Calculated properties

According to DFT (PBE), Mn2FeBe3 in R-3m has a largest local moment of 2.28 μB, a magnetic polarization J of 0.00 T, an absolute spin polarisation at the Fermi level of 0.0 % and an energy by which FM order is favored over the best competing order of -77 meV per magnetic atom. At the r2SCAN+U level, rhombohedral NbV₃O₆ (niobium vanadium oxide) in R32 (remark: the magnetic order is undecided) shows a largest local moment of 2.02 μB, a magnetic polarization J of 0.00 T and an energy by which FM order is favored over the best competing order of -73 meV per magnetic atom. According to r2SCAN meta-GGA, cubic Gd₃SnC (gadolinium tin carbide) in Pm3̄m has a largest local moment of 7.02 μB, a magnetic polarization J of 2.11 T, an absolute spin polarisation at the Fermi level of 57 % and an energy by which FM order is favored over the best competing order of 34 meV per magnetic atom. According to r2SCAN meta-GGA, tetragonal ordered MnNiSb₀.₅As₀.₅ in P4̄m2 has a largest local moment of 3.87 μB, a magnetic polarization J of 0.99 T, an absolute spin polarisation at the Fermi level of 67 % and an energy by which FM order is favored over the best competing order of 165 meV per magnetic atom. At the r2SCAN meta-GGA level, hexagonal Ba₃VN₃ (barium vanadium nitride) in P6₃/m shows a largest local moment of 0.33 μB, a magnetic polarization J of 0.07 T, an absolute spin polarisation at the Fermi level of 65 % and an energy by which FM order is favored over the best competing order of 5 meV per magnetic atom. According to r2SCAN meta-GGA, monoclinic Li₂HfV₂O₅ (lithium hafnium vanadium oxide) in C2/c has a largest local moment of 2.02 μB, a magnetic polarization J of 0.00 T and an energy by which FM order is favored over the best competing order of -304 meV per magnetic atom. At the r2SCAN meta-GGA level, tetragonal GdRh₂BeSi (gadolinium rhodium beryllium silicide) in I4mm shows a largest local moment of 7.13 μB, a magnetic polarization J of 1.10 T, an absolute spin polarisation at the Fermi level of 20 % and an energy by which FM order is favored over the best competing order of 19 meV per magnetic atom. At the r2SCAN+U level, orthorhombic Mn₂O₃(OH) in Pmn2₁ shows a largest local moment of 3.17 μB, a magnetic polarization J of 1.25 T, an absolute spin polarisation at the Fermi level of 100 % and an energy by which FM order is favored over the best competing order of 39 meV per magnetic atom. At the r2SCAN meta-GGA level, tetragonal cobalt monoboride (CoB) in I4₁/amd (remark: the magnetic order is undecided) shows a largest local moment of 0.34 μB, a magnetic polarization J of 0.23 T, an absolute spin polarisation at the Fermi level of 26 % and an energy by which FM order is favored over the best competing order of 2 meV per magnetic atom. At the r2SCAN+U level, MgNiSi2O6 in C2/c shows a largest local moment of 1.72 μB, a magnetic polarization J of 0.00 T and an energy by which FM order is favored over the best competing order of -2 meV per magnetic atom. According to r2SCAN meta-GGA, tetragonal Bi₂CoFeO₆ (bismuth cobalt iron oxide) in P4mm has a largest local moment of 3.58 μB, a magnetic polarization J of 0.09 T and an energy by which FM order is favored over the best competing order of -193 meV per magnetic atom. According to HSE06 hybrid DFT, tetragonal Rb₂NiF₅ (rubidium nickel fluoride) in P4/mmm has a largest local moment of 0.85 μB, a magnetic polarization J of 0.00 T and an energy by which FM order is favored over the best competing order of -65 meV per magnetic atom. According to r2SCAN+rVV10, orthorhombic diamminenickel(II) iodide (Ni(NH₃)₂I₂) in Imm2 has a largest local moment of 1.35 μB, a magnetic polarization J of 0.00 T and an energy by which FM order is favored over the best competing order of -220 meV per magnetic atom. At the r2SCAN+rVV10 level, trigonal Y₂RuI₂ (yttrium ruthenium iodide) in P3̄m1 shows a largest local moment of 0.06 μB, a magnetic polarization J of 0.00 T and an absolute spin polarisation at the Fermi level of 45 %. At the r2SCAN meta-GGA level, Pd9B in P-31m (remark: the magnetic order is undecided) shows a largest local moment of 0.17 μB, a magnetic polarization J of 0.06 T, an absolute spin polarisation at the Fermi level of 23 % and an energy by which FM order is favored over the best competing order of 1 meV per magnetic atom. According to r2SCAN+U, FeAsO4 in I41md has a largest local moment of 3.95 μB, a magnetic polarization J of 0.00 T and an energy by which FM order is favored over the best competing order of -91 meV per magnetic atom. As measured, FeAsO4 (P21/c) has an ordered moment of 4.01 μB (for Fe, 4.2 K, time-of-flight neutron powder diffraction).